DFT results

Ca1 O3 Si1 (Imma, orthorhombic)
functional: the study of doping limits (r²SCAN, against HSE06's band edges)
depth of the n-type pinning level below the bottom of the conduction band: 1.85 eV
p-type doping limit above the VBM: 0.84 eV

(101)-oriented Sr$_2$MgGe$_2$O$_7$ melilite surface, outermost layer O (out of GeO), subsurface Sr, O, O, Ge (out of GeO) and O
functional: r²SCAN
calculated band gap at the surface: 3.51 eV

Mg1 N4 Ni1 Sc3 (Cmcm, orthorhombic)
functional: r²SCAN
ρ$_{calc}$: 4.39 g/cm^3
E$_{hull}$ (compound itself excluded from the hull): 72 meV/atom
E$_{coh}$: 5.73 eV atom⁻¹
N(E$_F$): 0.18 per eV per atom

Co1 Pd4 Ti5 (Pmm2, orthorhombic)
functional: r²SCAN
plasma frequency: 3.19 eV
root-mean-square Fermi velocity: 2.58 ×10⁵ m/s
λ × ρ$_0$: 13.7 ×10⁻¹⁶ Ω m²
plasma frequency along the direction where it is lowest: 2.67 eV
maximum plasma frequency: 3.79 eV
ρλ product along the best axis: 9.93 ×10⁻¹⁶ Ω m²

Rb2LiPCl6 (Fm-3m)
functional: r²SCAN+rVV10
atomic volume: 24.2 Å³ per atom

beta-Cr$_2$N, N-site As (site 1 of 2), 16.7% As-doped
functional: r²SCAN
electronic density of states near the Fermi level (within about 0.4 eV): 0.916 states/eV per atom

Sr3ZnPtO6 (R-3c), Li on Zn's site
functional: r²SCAN with HSE06 band edges
remark: further charges may be stable
(0/-) thermodynamic transition level above the valence band edge: 0.86 eV
(0/-) thermodynamic transition level below the conduction band edge: 3.54 eV

Li2Zn4W4SiO16F6 (C2/m)
functional: r²SCANh
electronic part of the relative permittivity (ε$_{el}$): 3.63
frequency of the lowest Γ-point optical mode: 31 cm-1
highest zone-centre phonon wavenumber with the longitudinal-optical (LO) correction: 941 cm-1

RbAg2YCl6 (R3)
functional: r²SCAN+rVV10
hole effective mass in the ab plane: 2.1 m_e
hole eff. mass (c direction): 1.3 m_e

Y2RhAl8 (P4/mmm)
functional: r²SCAN
4d-projected electron count per Y site in the occupied bands: 2.7
yttrium 4d band centre (filled states only, Fermi level at zero): -2.54 eV
4d-projected electron count per Rh site in the occupied bands: 8.5
rhodium 4d band centre (filled states only, Fermi level at zero): -3.53 eV
3p-projected electron count per Al site in the occupied bands: 2.0
aluminum 3p band centre (filled states only, Fermi level at zero): -3.34 eV

Al2 Ir1 La8 (C2/m, monoclinic)
functional: r²SCAN
imaginary dielectric function ε$_2$ (interband only) at 3 eV: 11
imaginary dielectric function ε$_2$ (interband only) at 5 eV: 5.8

Mg1 S4 Ti1 Y1 (Imma, orthorhombic)
functional: r²SCAN
shear modulus of elasticity: 27.5 GPa
Young's modulus of elasticity: 73.2 GPa
Poisson's ratio ν: 0.33
ρ$_{calc}$: 3.08 g/cm^3
bulk modulus: 71.5 GPa
A$_U$: 0.45

Cs1 H1 Se1 (R3m, rhombohedral)
functional: PET-OMat-S (machine-learned potential)
remark: without LO-TO splitting
maximum zone-center phonon frequency (no LO-TO splitting): 2298 cm-1

ThRu (Cmcm)
functional: r²SCAN
ΔE$_f$: -0.54 eV atom⁻¹
lab value: formation enthalpy = -121.8 kJ/mol (orthorhombic, 298 K)

(0001)-oriented Au1 Eu1 Sb1 surface (P6$_3$/mmc, hexagonal), outermost layer half a plane of Eu, subsurface AuSb
functional: r²SCAN+rVV10
directionally averaged tensile surface stress: -0.2 N/m

ordered Mg$_{0.5}$Cd$_{0.5}$P$_2$ (F222, orthorhombic)
functional: r²SCAN
atomic volume: 22.0 Å³ per atom

bütschliite K$_2$Ca(CO$_3$)$_2$
functional: MS2
atomic volume: 13.8 Å³ per atom
lab value: volume = 13.76 Å³/atom (diffraction)

I4/m Zr$_5$Te$_4$(100)/P$\bar{4}$m2 Ga$_2$AsP(100) [zincblende (110)] stack
functional: r²SCAN+rVV10
remark: this method failed a lab check: work of separation
work of separation (WoS): 0.85 J/m²

Cs3Sr2PaS6 (C2/m)
functional: r²SCAN+rVV10
formation energy relative to the convex hull: 0.0 meV/atom
E$_{coh}$: 4.64 eV atom⁻¹
ρ$_{calc}$: 4.39 g/cm^3
formation energy with SOC: -2.019 eV atom⁻¹

Be1 S4 Zn3 (R3m, rhombohedral), T = 300 K
functional: r²SCAN
κ$_L$ ∥ a (within one 100 nm grain): 9.6 W/m·K
b-axis κ$_{ph}$ within one 100 nm crystallite: 9.6 W/m·K
c-axis lattice thermal conductivity of a single 100 nm grain: 5.5 W/m·K

monoclinic HfO$_2$ (P2$_1$/c, monoclinic), complex of Hf-site Ta and Hf-site Mg
functional: r²SCAN
ΔE relative to the closest pair (lowest found, q = -1, d = 4.54 Å): 0.25 eV

ordered In$_{0.5}$Ga$_{0.5}$P (P3m1, trigonal), [1$\bar{1}$00] axis strained uniaxially by -1.5%
functional: HSE
calculated band-gap energy: 1.46 eV
lab value: unstrained In0.5Ga0.5P (alloy, F-43m): band gap = 1.9 eV (295 K)

VCo3 (Pm-3m)
functional: PBEsol+DMFT
largest local d moment surviving at long times in the paramagnet: 0.215 Bohr magnetons
maximum instantaneous local moment of a d shell: 1.843 Bohr magnetons
effective mass enhancement: 1.489

Co5Te6 (R-3)
functional: PBEsol+DMFT
largest local d moment surviving at long times in the paramagnet: 0.299 Bohr magnetons
maximum instantaneous local moment of a d shell: 1.390 Bohr magnetons
effective mass enhancement: 1.447